| compound | symmetry | functional | result | experimental value |
|---|---|---|---|---|
| Ba3Y2O5Br2 | I4/mmm | HSE06 | calculated least direct gap 5.23 eV; calculated band gap with spin-orbit coupling 5.16 eV | - |
| WSnO4 | No. 13 | HSE06 | calculated least direct gap 3.16 eV; calculated band gap with spin-orbit coupling 3.00 eV; calculated least direct gap with spin-orbit coupling 3.10 eV | WSnO4 (β, P213): band gap 2.7 eV (approximate); WSnO4 (β, cubic, P213): band gap 2.6 eV |
| HgCd3As2Br2 | Pmma | HSE06 | calculated least direct gap 1.84 eV | - |
| Pt2BaP3 | No. 14 | HSE06 | calculated least direct gap 0.87 eV; calculated band gap with spin-orbit coupling 0.46 eV | - |
| FeK3Te2O9 | No. 164 | HSE06 | calculated least direct gap 0.93 eV | - |
| RbLa9Ir4O24 | I4/m | HSE06 | calculated least direct gap 1.45 eV | - |
| spinel Al2ZnSe4 | - | HSE06 | calculated least direct gap 2.58 eV; calculated band gap with spin-orbit coupling 2.39 eV; calculated least direct gap with spin-orbit coupling 2.39 eV | Al2ZnSe4 (I-4): band gap 3.52 eV (13 K, optical energy gap), band gap 3.5 eV (single crystal, 298 K) |
| KAgSe2 | C2/c | HSE06 | calculated least direct gap 1.75 eV; calculated band gap with spin-orbit coupling 1.56 eV | - |
| TiLiNa2Cl6 | No. 1 | HSE06 | calculated least direct gap 2.78 eV | - |
| C11H10N2O | Cc | HSE06 | calculated least direct gap 4.68 eV; calculated band gap with spin-orbit coupling 4.58 eV | - |
| UK2Rb3S6 | No. 12 | HSE06 | calculated least direct gap 0.30 eV | - |
| Mg5CsH11 | No. 113 | HSE06 | calculated least direct gap 3.85 eV | - |